First-principles data

Q: What does DFT (r2SCAN) give for Sr2NiIrGa4 in Amm2?
A: The bulk modulus is 66 GPa.

Task: estimate the DFT (r2SCAN) result for Ag2F5 in P-1.
Answer: bulk modulus 27 GPa

Task: estimate the MACE-MPA-0 (machine-learned potential) result for ZrRuNiZn in F-43m.
Answer: bulk modulus 162 GPa

Task: estimate the DFT-PBEsol result for Ir7Ni in Fm-3m.
Answer: bulk modulus 364 GPa

Q: What does DFT (r2SCAN) give for Sc2OsAu in Fm-3m?
A: The bulk modulus is 148 GPa.

Task: estimate the DFT (r2SCAN) result for MoCrRhIr in Pmmm.
Answer: bulk modulus 248 GPa

Task: estimate the DFT-PBEsol result for Ni2AgCuIn2 in P3m1.
Answer: bulk modulus 133 GPa

Task: estimate the DFT (r2SCAN) result for VMo2 in Cmcm.
Answer: bulk modulus 249 GPa

Task: estimate the DFT (r2SCAN) result for Pd2Pt3Zn4 in P-3m1.
Answer: bulk modulus 183 GPa

Q: What does DFT (r2SCAN) give for AgPtAl2O4 in P2/m?
A: The bulk modulus is 199 GPa.

Task: estimate the r²SCAN+rVV10 result for Ba2MgBi2 in Ibam.
Answer: bulk modulus 32 GPa

Q: What does PET-OMat-S (machine-learned potential) give for Fe6CdSi in R-3m?
A: The bulk modulus is 51 GPa.

Q: What does DFT (r2SCAN) give for Lu2Zr4Ga3N3 in Cmcm?
A: The bulk modulus is 135 GPa.

Task: estimate the DFT (r2SCAN) result for Y5Sc in Cm.
Answer: bulk modulus 43 GPa

Task: estimate the r²SCAN+rVV10 result for ZnSiBi2 in I-42d.
Answer: bulk modulus 48 GPa

Task: estimate the DFT (r2SCAN) result for La3Pt2Zn4 in C2/m.
Answer: bulk modulus 74 GPa

Q: What does DFT (r2SCAN) give for TiTaMn4 in F-43m?
A: The bulk modulus is 130 GPa.

Q: What does DFT (r2SCAN) give for HfZr3Nb8 in R3m?
A: The bulk modulus is 143 GPa.

Q: What does r²SCAN+rVV10 give for C12H6N2O2S2 in P21/c?
A: The bulk modulus is 17 GPa.

Task: estimate the DFT (r2SCAN) result for Ti5Pd3 in P4/mmm.
Answer: bulk modulus 152 GPa

Q: What does r²SCAN+rVV10 give for C16H26B2N2O8 in P1?
A: The bulk modulus is 17 GPa.

Q: What does DFT (r2SCAN) give for Mn5Ni8Sn3 in R-3m?
A: The bulk modulus is 149 GPa.

Q: What does DFT (r2SCAN) give for SrRh2(P2O7)2 in P-1?
A: The bulk modulus is 90 GPa.

Q: What does DFT (r2SCAN) give for SrPdGa2Ge in Cmcm?
A: The bulk modulus is 75 GPa.

Task: estimate the DFT (r2SCAN) result for Ruddlesden–Popper Sr3V2O7.
Answer: bulk modulus 159 GPa

Task: estimate the DFT (r2SCAN) result for Y2CuSn6 in Cmmm.
Answer: bulk modulus 66 GPa

Q: What does DFT (r2SCAN) give for Ti5MnSb2 in I4/mcm?
A: The bulk modulus is 113 GPa.

Q: What does r²SCAN+D4 give for ZrGeSb in P4/nmm?
A: The bulk modulus is 108 GPa.

Experiment gives KCl (Fm-3m) a bulk modulus of 18.1 GPa (295 K, Voigt-Reuss-Hill average of measured elastic constants).
Task: estimate the B3LYP result for KCl.
Answer: bulk modulus 17 GPa

Task: estimate the PET-OMAD-S+D3(BJ) (machine-learned potential) result for Ga5AsSb4 in Imm2.
Answer: bulk modulus 56 GPa

Task: estimate the DFT (r2SCAN) result for Ca2ZnN in Cmcm.
Answer: bulk modulus 47 GPa

Q: What does DFT-PBEsol give for Mo4ZnGaC2 in P-6m2?
A: The bulk modulus is 205 GPa.